Simulation summary

We ran HSE03 on UCu2P2O10 (C2/m) and found that its theoretical VBM–CBM gap is 3.55 eV.

When K3EuGe3O8(OH)2 (#62) is calculated with HSE06, the theoretical VBM–CBM gap is 4.12 eV.

We ran HSE06 on ordered K0.5Na0.5Br (#166) and found that its theoretical VBM–CBM gap is 5.53 eV.

When Ca2AlGe (#38) is calculated with r²SCAN, the theoretical VBM–CBM gap is 0.00 eV.

When Hf2Ta2Ru (#139) is calculated with r²SCAN, the theoretical VBM–CBM gap is 0.00 eV.

We ran r²SCAN on Cs2ThU3O12 (#166) and found that its theoretical VBM–CBM gap is 2.26 eV.

When RbNaCdTe2 (#119) is calculated with HSE06, the theoretical VBM–CBM gap is 1.86 eV.

We ran HSE06 on CsFeI3 (#15) and found that its theoretical VBM–CBM gap is 3.33 eV.

We ran HSE06 on Rb2CePd3S6 (#69) and found that its theoretical VBM–CBM gap is 1.76 eV.

We ran HSE06+D3(BJ) on Nb3VSe8 (#187) and found that its theoretical VBM–CBM gap is 0.00 eV.

We ran HSE06 on Ca3Li2Zn2P4 (#164) and found that its theoretical VBM–CBM gap is 1.54 eV.

We ran HSE06 on ordered NaTa0.5Nb0.5O2 (#187) and found that its theoretical VBM–CBM gap is 2.17 eV.

We ran GW (G0W0 from r²SCAN) on SrPS4 (#2) and found that its theoretical VBM–CBM gap is 3.62 eV.

We ran PBE0 on CdInPSe (#160) (on the lattice of CdInPS) and found that its theoretical VBM–CBM gap is 2.05 eV.

We ran DD-r²SCANH on scandium trifluoride (#191) and found that its theoretical VBM–CBM gap is 13.34 eV.

We ran HSE12 on NaLiZnS2 (#156) (+1.5% biaxial strain in the (0001) plane) and found that its theoretical VBM–CBM gap is 3.28 eV. As measured, unstrained NaLiZnS2 (alloy, P-3m1) has a band gap of 3.41 eV (UV-Vis transmission).

When Cs2SnClBr5 (I4mm) is calculated with TPSSh, the theoretical VBM–CBM gap is 2.64 eV.

When potassium aluminate (#164) is calculated with HSE06, the theoretical VBM–CBM gap is 6.32 eV.

When TiFe4Ir (#216) is calculated with r²SCAN, the theoretical VBM–CBM gap is 0.00 eV.

We ran HSE06 on NiGaTeO6 (#163) and found that its theoretical VBM–CBM gap is 0.98 eV.

We ran HSE06 on gallium (#63) and found that its theoretical VBM–CBM gap is 0.00 eV. Measurements on Ga (Cmce) find a band gap of 0 eV (a metal, no gap).

We ran HSE06 on CsRb2KV2O7 (#12) and found that its theoretical VBM–CBM gap is 5.06 eV.

We ran LDA on germanium(IV) sulfide (#14) and found that its theoretical VBM–CBM gap is 2.32 eV. In experiments on GeS2 (amorphous), the optical gap is 3.07 eV.

We ran HSE06 on C3H8N4O2 (P21/c) and found that its theoretical VBM–CBM gap is 4.47 eV.